Calculated properties

Within PBEsol, Sn8GePb7 (P-4, #81) (external pressure of 0.5 GPa) is found to have a density of electronic states g(E) within roughly 0.4 eV on either side of the Fermi level of 0.199 states/eV per atom.

Within WC, a N_C center (site 2 of 4) in NbTi5C6 (P2/m, #10) (site fraction 1/24) is found to have a density of electronic states g(E) within roughly 0.4 eV on either side of the Fermi level of 0.239 states/eV per atom.

NbZr3Ti2N6 (P-3m1, #164) was studied in N12, where its density of electronic states g(E) within roughly 0.4 eV on either side of the Fermi level equals 0.393 states/eV per atom.

Within r2SCAN, Fe2Pd7 (Fmmm, #69) (ISPIN = 1) is found to have a density of electronic states g(E) within roughly 0.4 eV on either side of the Fermi level of 1.795 states/eV per atom.

A V_Mg^0 center (next to 1 Ga, 10 Mg and 1 Zn) in Mg14ZnGa (P-6m2, #187) (cell size N_atoms = 48) was studied in HISS (remark: doubtful), where its density of electronic states g(E) within roughly 0.4 eV on either side of the Fermi level equals 0.296 states/eV per atom.

Within rSCAN, ordered NbMo0.5W0.5Se4 (Pm, #6) is found to have a density of electronic states g(E) within roughly 0.4 eV on either side of the Fermi level of 0.379 states/eV per atom.

Within r2SCAN, ScNi3Al4 (Im-3m, #229) is found to have a density of electronic states g(E) within roughly 0.4 eV on either side of the Fermi level of 0.746 states/eV per atom.

Within PBEsol, a Re_Sc center in Sc2C (P-3m1, #164) (site fraction 1/18) is found to have a density of electronic states g(E) within roughly 0.4 eV on either side of the Fermi level of 0.854 states/eV per atom.

Within r2SCAN, Ga6IrTeSe (P-6, #174) (remark: doubtful) is found to have a density of electronic states g(E) within roughly 0.4 eV on either side of the Fermi level of 0.303 states/eV per atom.

A Ti_Zr center (13-fold site) in Zr6FeSb2 (P-62m, #189) (8.33% Ti-doped) was studied in LDA, where its density of electronic states g(E) within roughly 0.4 eV on either side of the Fermi level equals 0.998 states/eV per atom.

A V_Pd^0 center in Fe3PtPd2 (Pmmm, #47) (cell size N_atoms = 36) was studied in PBEsol, where its density of electronic states g(E) within roughly 0.4 eV on either side of the Fermi level equals 0.799 states/eV per atom, its spin polarization P close to the Fermi level equals -50.65 %, its net spin magnetization integrated over the cell equals 58.64 Bohr magnetons and its max. atomic spin moment ms equals 3.019 Bohr magnetons.

Within r2SCAN, an Al_Ga^0 center in YPt4GaAl2 (R-3m, #166) (cell size N_atoms = 32) is found to have a density of electronic states g(E) within roughly 0.4 eV on either side of the Fermi level of 0.235 states/eV per atom.

Within r2SCAN, LaYSc2Au4Ga4 (C2/m) is found to have a density of electronic states g(E) within roughly 0.4 eV on either side of the Fermi level of 0.433 states/eV per atom, a highest Γ-point phonon frequency of the simulation cell of 242.3 cm⁻¹ and a ΔE_mix vs. P-3m1 YScAu2Ga2 and P-3m1 LaScAu2Ga2 of 9.944 meV/atom.

ScZr2Zn3 (P4/mmm, #123) was studied in HSE12s, where its density of electronic states g(E) within roughly 0.4 eV on either side of the Fermi level equals 0.548 states/eV per atom.

Mg3WNi12 (P4/mmm, #123) was studied in PBEsol+SOC, where its density of electronic states g(E) within roughly 0.4 eV on either side of the Fermi level equals 0.991 states/eV per atom, its max. atomic spin moment ms equals 0.405 Bohr magnetons and its magnitude of the largest atomic orbital magnetic moment equals 0.039 Bohr magnetons.

Within PBEsol, a S_N center in Hf3Zn3N (Fd-3m, #227) (site fraction 1/4) is found to have a density of electronic states g(E) within roughly 0.4 eV on either side of the Fermi level of 0.561 states/eV per atom.

Within HSE03, a Lu_Y center in Y2Pt9Sb (P4/mmm, #123) (site fraction 1/4) is found to have a density of electronic states g(E) within roughly 0.4 eV on either side of the Fermi level of 0.408 states/eV per atom.

A Sn_Bi center in Pt2BiTe3 (P-3m1, #164) (site fraction 1/6) was studied in r2SCAN, where its density of electronic states g(E) within roughly 0.4 eV on either side of the Fermi level equals 0.395 states/eV per atom.

Within r2SCAN+rVV10, PtPdCo3Ni (R3m) is found to have a density of electronic states g(E) within roughly 0.4 eV on either side of the Fermi level of 0.927 states/eV per atom, a spin polarization P close to the Fermi level of -71.79 % and a max. atomic spin moment ms of 2.069 Bohr magnetons.

orthorhombic MnCoSi (Pnma) (+2% uniaxial strain along [010], other dimensions held) was studied in PBEsol, where its density of electronic states g(E) within roughly 0.4 eV on either side of the Fermi level equals 0.695 states/eV per atom, its spin polarization P close to the Fermi level equals -23.73 %, its max. atomic spin moment ms equals 2.814 Bohr magnetons, its elastic strain energy equals 3.647 meV/atom and its longitudinal stress in uniaxial tension (+) or compression (−) equals 5.480 GPa. In experiments on unstrained MnCoSi (Pnma), the ordered moment is 2.2 μB (powder, for Mn, neutron diffraction).

Within r2SCAN, a Hf_Y center (14-fold site) in MgY4Rh5 (P4/mmm, #123) (site fraction 1/16) is found to have a density of electronic states g(E) within roughly 0.4 eV on either side of the Fermi level of 0.409 states/eV per atom.

Ta7Pd6 (R-3m, #166) (at the lattice parameters of Ta7Ag6) was studied in r2SCAN, where its density of electronic states g(E) within roughly 0.4 eV on either side of the Fermi level equals 0.863 states/eV per atom.

A Se_i^0 center in CuGeAsSe (R3m, #160) (cell size N_atoms = 28) was studied in LDA, where its density of electronic states g(E) within roughly 0.4 eV on either side of the Fermi level equals 0.311 states/eV per atom.

Within LDA, PtCu3 (R-3m, #166) is found to have a density of electronic states g(E) within roughly 0.4 eV on either side of the Fermi level of 0.346 states/eV per atom.